compound  space group  functional  heat of formation [eV/atom]  measured
rhombohedral ZnSi7P2  R3m  HSE06 hybrid DFT  -0.1  -
triclinic MgMo2O2(PO4)2  P1  r2SCAN+U  -2.3  -
trigonal NaInTaCl6  P-31c  r2SCAN+rVV10  -1.5  -
monoclinic HfTa2Nb2C5  C2/m  MACE-MPA-0 (machine-learned potential)  -0.7  -
monoclinic Tl2MoO6  P2/c  r2SCAN meta-GGA  -1.4  -
monoclinic calcium metavanadate (CaV2O6)  C2/m  r2SCAN+rVV10  -2.8  formation enthalpy = -2329 kJ/mol (298 K, Kubaschewski's thermochemical tables)
CsCl-type MgPd  -  r2SCAN meta-GGA  -0.7  -
cubic Zn4Te3Se  P-43m  r2SCAN meta-GGA  -0.6  -